Reported measurements

Experiment gives Sm2Si2O7 (P41, 88 atoms per cell, diffraction) a cell volume of 1094 Å³.
Experiments find that C10H14MnN4O8 (P-1, 37 atoms per cell, 100 K, diffraction) has a cell volume of 355.9 Å³.
Experiment gives Co2TiGe (Fm-3m, 16 atoms per cell) a cell volume of 195.8 Å³.
Experiments find that CeSbAu (P63/mmc, Z = 4, 295 K, diffraction) has a cell volume of 306.7 Å³.
Experiments find that PbSe (Fm-3m, Z = 4, 300 K) has a cell volume of 232.3 Å³.
Experiments find that Ba3Al2Sn2 (Immm, 14 atoms per cell, diffraction) has a cell volume of 495.8 Å³.
Experiment gives RuBr3 (Pmmn, 16 atoms per cell, 298 K, diffraction) a cell volume of 427.1 Å³.
Experiment gives CaB8H4O15 (P21, Z = 2, 120 K, diffraction) a cell volume of 577.5 Å³.
Experiments find that BiLi (α, L1_0, P4/mmm, 2 atoms per cell) has a cell volume of 47.9 Å³.
Experiment gives CH (P21/c, 24 atoms per cell, 296 K, diffraction) a cell volume of 205.9 Å³.
Experiments find that LaTe2 (P4/nmm, 6 atoms per cell, diffraction) has a cell volume of 190.5 Å³.
Experiments find that TbInO3 (hexagonal YMnO3 type, P63cm, 30 atoms per cell) has a cell volume of 425.2 Å³.